Computed values

## KBa2BiO (P4/mmm)
r2SCAN results
cell parameter a: 5.436 angstrom
lattice constant c: 5.328 angstrom

## Ag13In3 (Amm2, #38), ε_[100] = +2%, uniaxial
r2SCAN results
cell parameter a: 8.571 angstrom
b-axis length: 8.241 angstrom
lattice constant c: 8.237 angstrom
calculated density: 9.972 g/cm^3
mean nearest-neighbour distance: 2.875 angstrom
shortest In–X distance (X in the first shell): 2.859 angstrom

## In3GaTeS3 (Pm, #6), +0.5% biaxial strain parallel to (001)
r2SCAN results
cell parameter a: 4.921 angstrom
b-axis length: 4.023 angstrom
lattice constant c: 10.66 angstrom
calculated density: 5.018 g/cm^3
mean nearest-neighbour distance: 2.514 angstrom
shortest Ga–X distance (X in the first shell): 2.326 angstrom

## InAlS2 (C2/m)
r2SCAN results
cell parameter a: 10.61 angstrom
b-axis length: 5.791 angstrom
lattice constant c: 6.658 angstrom
calculated density: 3.347 g/cm^3
mean nearest-neighbour distance: 2.362 angstrom
interaxial angle β in the conventional cell: 93.09 degrees

## CsTa3O6(SeO3)2 (P-3m1, #164)
revPBE+D3 results
cell parameter a: 5.585 angstrom
lattice constant c: 10.723 angstrom
measured: a = 5.515, c = 10.571 Å (293 K, diffraction)

## CdZn4S2Te3 (R3m)
HSE06 results
cell parameter a: 4.215 angstrom
lattice constant c: 51.50 angstrom
calculated density: 5.160 g/cm^3
mean nearest-neighbour distance: 2.493 angstrom
shortest S–X distance (X in the first shell): 2.338 angstrom
distance from sulfur to the furthest atom in its first coordination sphere: 2.569 angstrom

## CaPbHf2O6 (Imm2)
HSE06 results
cell parameter a: 5.787 angstrom
b-axis length: 8.062 angstrom
lattice constant c: 5.746 angstrom
calculated density: 8.675 g/cm^3
mean nearest-neighbour distance: 2.153 angstrom
Hf–neighbour distance averaged over the 6 closest atoms: 2.086 angstrom

## Ca2Mn2P2N (C2/m, #12)
PBEsol results
cell parameter a: 10.49 angstrom
b-axis length: 3.680 angstrom
lattice constant c: 6.613 angstrom
calculated density: 4.176 g/cm^3
mean nearest-neighbour distance: 2.109 angstrom
interaxial angle β in the conventional cell: 124.1 degrees

## Mg3ZnO4 (P3m1), +1% uniaxial strain along [0001]
r2SCAN results
cell parameter a: 3.231 angstrom
lattice constant c: 10.51 angstrom
calculated density: 3.534 g/cm^3
mean nearest-neighbour distance: 1.973 angstrom
shortest O–X distance (X in the first shell): 1.963 angstrom
distance from oxygen to the furthest atom in its first coordination sphere: 1.989 angstrom

## MgZn3S4 (P-43m)
r2SCAN results
cell parameter a: 5.454 angstrom
calculated density: 3.569 g/cm^3
mean nearest-neighbour distance: 2.353 angstrom

## chalcopyrite ZnGeN2, +0.5% biaxial strain parallel to (001)
r2SCAN results
cell parameter a: 4.580 angstrom
lattice constant c: 8.706 angstrom
calculated density: 6.038 g/cm^3
mean nearest-neighbour distance: 1.911 angstrom
shortest N–X distance (X in the first shell): 1.867 angstrom
distance from nitrogen to the furthest atom in its first coordination sphere: 2.042 angstrom

## cubic MgO2, substitutional Rh impurity at the Mg site (RhMg), 1 out of 8
PBEsol results
cell parameter a: 4.853 angstrom
average distance from the impurity site to the 6 nearest atoms: 2.059 angstrom
change in cell volume per atom: 1.029 %

## Ga5AlP6 (Pmm2, #25), substitutional N impurity at the P site (NP) (site 1 of 4), 1 out of 12
r2SCAN results
cell parameter a: 3.798 angstrom
b-axis length: 11.42 angstrom
lattice constant c: 5.344 angstrom
average distance from the impurity site to the 4 nearest atoms: 2.021 angstrom
change in cell volume per atom: -4.907 %

## LaScNiS3 (P21/m, #11)
r2SCAN results
cell parameter a: 7.794 angstrom
b-axis length: 3.780 angstrom
lattice constant c: 8.311 angstrom
calculated density: 4.745 g/cm^3
mean nearest-neighbour distance: 2.470 angstrom
interaxial angle β in the conventional cell: 104.5 degrees

## Co2MnGe (Fm-3m, #225)
r2SCAN+D3 results
cell parameter a: 5.660 angstrom
measured: a = 5.74 Å (L2_1 Heusler)

## Zr3Pd2Zn (P4mm, #99)
r2SCAN results
cell parameter a: 3.290 angstrom
lattice constant c: 10.25 angstrom
calculated density: 8.264 g/cm^3
mean nearest-neighbour distance: 2.804 angstrom